Calculated properties

Calculations on Ti5B6 in No. 65 with DFT (r2SCAN) yield a calculated energy band gap of 0.00 eV.
With hybrid DFT (HSE06), we obtain for Cs3PmAc2Se6 in No. 12 (remark: 4f levels left out) a calculated energy band gap of 2.99 eV.
With PBE0-1/3, we obtain for VNO in No. 109 (on the lattice of NbNO) a calculated energy band gap of 2.87 eV.
With DFT (r2SCAN), we obtain for Eu2O2Te in No. 139 a calculated energy band gap of 0.00 eV.
Calculations on BaY2Se3 in No. 164 with hybrid DFT (HSE06) yield a calculated energy band gap of 0.00 eV.
With rev-vdW-DF2, we obtain for Sn7S2SeTe4 in No. 160 a calculated energy band gap of 0.23 eV.
With hybrid DFT (HSE06), we obtain for GeTaTe4 in Cmc21 a calculated energy band gap of 0.00 eV.
With hybrid DFT (HSE06), we obtain for Pt3Cu3Ga2 in No. 47 a calculated energy band gap of 0.00 eV.
Calculations on Y2FeSbO7 in No. 74 with hybrid DFT (HSE06) yield a calculated energy band gap of 3.40 eV.
Calculations on Y6ScGaN8 in P2/m (+1.5% biaxial strain in the (001) plane) with DFT (LDA) yield a calculated energy band gap of 0.21 eV.
With TASK, we obtain for Lu3O8 in P-62m a calculated energy band gap of 0.00 eV.
With M06-2X, we obtain for Bi5SbS4Te5 in P3m1 a calculated energy band gap of 2.95 eV.
With DFT (r2SCAN), we obtain for KSbP2S6 in No. 4 a calculated energy band gap of 2.55 eV. As measured, it has an optical gap of 2.9 eV (give or take 0.1, at room temperature, by diffuse reflectance, on a powder).
Calculations on VOBr3 in Aem2 with DD-RSH-CAM yield a calculated energy band gap of 4.60 eV.
With PBEsol+SOC, we obtain for Ir2Ni2GeSi in P4mm a calculated energy band gap of 0.00 eV.
With DFT (PBEsol), we obtain for a (010) slab of Ga2PSb in No. 8 (10.2 Å film) a calculated energy band gap of 0.65 eV.